DFT results

| Crystal | Symmetry | Method | Remark | Formation energy per atom [eV per atom] | measured |
|---|---|---|---|---|---|
| Ba2SCl2 | P-3m1, no. 164 | optB88-vdW | - | -2.65 | - |
| AuAgCo4Y6 | I4/mmm, no. 139 | MACE-MPA-0 (machine-learned potential) | - | -0.29 | - |
| Pb31RuSe32 | Fmm2 | r2SCAN+rVV10 | - | -0.62 | - |
| Mo3N2 | R-3c, no. 167 | r²SCAN | - | -0.35 | - |
| FeSc2C2 | C2/m, no. 12 | AM05 | doubtful: it includes the strain energy of another functional's geometry | -0.41 | - |
| L21 InMnNi2 | - | r²SCAN | - | -0.21 | formation enthalpy = -98 kJ/mol (by direct reaction calorimetry) |
| LiAl2PN4 | I-42m | r²SCAN | - | -1.29 | - |
| TiTa6WP8 | Cmm2 | r²SCAN | - | -0.99 | - |
| anti-Ruddlesden–Popper Bi2Ca4O | - | LDA | doubtful: it includes the strain energy of another functional's geometry | -1.70 | - |
| CuCNTe | P6_3mc, no. 186 | vdW-DF2 | - | 0.19 | - |
| Ac3PN5 | I4/mcm | r²SCAN | - | -1.30 | - |
| Sc3MgY3S8 | R-3m, no. 166 | r²SCAN | - | -2.18 | - |
| TiNi2PbO6 | R3, no. 146 | r2SCAN+U | - | -1.78 | - |
| Pt5MnSe | P4/mmm, no. 123 | r²SCAN | - | -0.28 | - |
| Zn2HgCdS4 | Ama2, no. 40 | N12 | - | -0.52 | - |
| AgFe2OF5 | Pmma | r2SCAN+U | - | -2.13 | - |